DFT results

At the r2SCAN+rVV10 level, a $\mathrm{V_{Re}}$[0] center in Cl$_{4}$NRe in I4 (24 atoms/cell) shows a calculated gap between the highest occupied and lowest unoccupied levels of 0.366 eV.

According to constrained RPA (on r2SCAN's bands without spin), ClCrO in Pmmn (bands: r2scan) has a Hubbard parameter U of the frontier d bands in the constrained random-phase approximation of 3.6 eV, a J$_{H}$ (cRPA, frontier d bands) of 0.47 eV, a cRPA U/W ratio of the frontier d bands of 1.92 and an energy cost of moving an electron between two ions divided by the hopping broadening of its orbitals of 3.65.

According to r2SCAN meta-GGA, Al$_{3}$C$_{3}$Zr in P$\bar{6}$m2 has a total magnetic moment per atom of 0.09 μ_B/atom.

According to rev-vdW-DF2, WI4F2 in C2/m (no spin) has an atomic volume of 29.9 A^3/atom.

According to DFT (PBEsol), CuSr in Cmcm has an atomic volume of 27.0 A^3/atom.

At the HSE06 hybrid DFT level, KBa2SbO in Cmcm shows a calculated minimum vertical gap between the valence and conduction bands of 1.78 eV.

According to r2SCAN, averaged at 300 K, Ca2AgTa3O10 in I-4m2 has an avg. m$_{h}$* of 6.11 mₑ.

At the PBE0@PBE level, PbFCl-type FLaS shows a calculated minimum direct band gap of 3.165 eV. As measured, it has a band gap of 2.71 eV (powder, diffuse reflectance).